Crystal  Symmetry  System  Method  Bulk modulus B$_{0}$ [GPa]  expt.
Pt  Fm-3m  -  GGA-PBEsol  293  bulk modulus = 275.3 GPa
ordered Cd$_{0.5}$Hg$_{0.5}$S  No. 160  -  GGA-PBEsol  61  -
CrPbO$_{3}$  No. 148  -  r2SCAN+rVV10  51  CrPbO3 (Pm-3m): bulk modulus = 60 GPa (powder, 300 K, synchrotron X-ray diffraction in a diamond-anvil cell with neon)
LiBa  No. 221  -  PET-OMAD-S (machine-learned potential)  10  -
BN  F-43m  at 2 GPa  GGA-PBEsol  393  BN (cubic, F-43m) at ambient pressure: bulk modulus = 369 GPa
ordered Sn$_{0.125}$Si$_{0.875}$  No. 160  -  GGA-PBEsol  82  -
BaAg2P4  Fddd  -  r²SCAN  40  -
Al$_{2}$GaP$_{2}$As  No. 119  -  GGA-PBEsol  81  -
A15 trimolybdenum silicide  -  -  PET-OMAD-S (machine-learned potential)  248  -
Cu$_{2}$ScSi$_{2}$  No. 139  -  PET-OMAD-S (machine-learned potential)  123  -
NbTiN$_{2}$  No. 187  -  GGA-PBEsol  304  -
AlCsGeSi$_{4}$  No. 119  -  r²SCAN  60  -